First-principles data

MgTi5Al2 (Cmmm); PBEsol+DMFT; Sommerfeld coefficient γ: 29.608 mJ/(mol K²)
Nb₃AsN (Pm-3m, No. 221); PBEsol+DMFT; Sommerfeld coefficient γ: 3.945 mJ/(mol K²)
Pt2NiSi3 (R3m); PBEsol+DMFT; Sommerfeld coefficient γ: 6.024 mJ/(mol K²)
D022 VPt3 (I4/mmm); PBEsol+DMFT; Sommerfeld coefficient γ: 17.412 mJ/(mol K²)
NiTeBr (P-1, No. 2); PBEsol+DMFT; Sommerfeld coefficient γ: 6.723 mJ/(mol K²)
Ir₃Cr (P2/m, No. 10); PBEsol+DMFT (remark: not the ground state); Sommerfeld coefficient γ: 19.152 mJ/(mol K²)
HfNbPtS6 (P3m1), +1% uniaxial strain along [11-20]; PBEsol+DMFT; Sommerfeld coefficient γ: 7.587 mJ/(mol K²)
CrB-type MnB; PBEsol+DMFT; Sommerfeld coefficient γ: 23.94 mJ/(mol K²); vs lab value: MnB (Pnma): Sommerfeld coefficient 5.48 mJ/(mol K²)
Pt₂MoSe₃Te₃ (P3m1, No. 156); PBEsol+DMFT; Sommerfeld coefficient γ: 6.498 mJ/(mol K²)
ordered TiTe₁.₂₅S₀.₇₅ (Cm, No. 8), on the lattice of Hf4Te5S3; PBEsol+DMFT (remark: doubtful: the cells may differ in a second way, such as a distortion that only some of them made, so their differences needn't come from the stated change); Sommerfeld coefficient γ: 1.200 mJ/(mol K²)
GaCr₃C (Cmcm, No. 63); PBEsol+DMFT; Sommerfeld coefficient γ: 17.870 mJ/(mol K²)
Zn₃CoLa (Pm-3m, No. 221); PBEsol+DMFT; Sommerfeld coefficient γ: 15.690 mJ/(mol K²)
Sn₂NbS₃Se₃ (R3, No. 146), at 4 GPa; PBEsol+DMFT; Sommerfeld coefficient γ: 4.905 mJ/(mol K²)
CoSi (Pnma, No. 62); PBEsol+DMFT; Sommerfeld coefficient γ: 4.624 mJ/(mol K²); vs lab value: CoSi (P213): Sommerfeld coefficient 1 mJ/(mol K²) (at a low temperature, from the heat capacity, on a single crystal)
Y6MnAs2 (P-62m), (10-10) surface, 13.5 Å film; PBEsol+DMFT; Sommerfeld coefficient γ: 36.522 mJ/(mol K²)
RuZrSi (Pnma, No. 62); PBEsol+DMFT; Sommerfeld coefficient γ: 2.940 mJ/(mol K²)
Ni₈IrCoNb₂ (P-4m2, No. 115); PBEsol+DMFT; Sommerfeld coefficient γ: 126.8 mJ/(mol K²)
Al₃RhMg₂ (R-3m, No. 166), at 10 GPa; PBEsol+DMFT; Sommerfeld coefficient γ: 4.068 mJ/(mol K²)
LiTi (P4/nmm, No. 129); PBEsol+DMFT; Sommerfeld coefficient γ: 5.320 mJ/(mol K²)
NiIn2 (Fm-3m), +2% biaxial strain in the (001) plane, other dimensions held; PBEsol+DMFT; Sommerfeld coefficient γ: 3.738 mJ/(mol K²)
Ti3Mo2Si2C7 (R3m); PBEsol+DMFT; Sommerfeld coefficient γ: 5.66 mJ/(mol K²)
Sn₆Ru₅Co (C2/m, No. 12); PBEsol+DMFT; Sommerfeld coefficient γ: 73.44 mJ/(mol K²)
AuCo₇ (Fm-3m, No. 225); PBEsol+DMFT; Sommerfeld coefficient γ: 212.32 mJ/(mol K²)
Nb₂S (P4/nmm, No. 129), +1% uniaxial strain along [110]; PBEsol+DMFT; Sommerfeld coefficient γ: 5.955 mJ/(mol K²)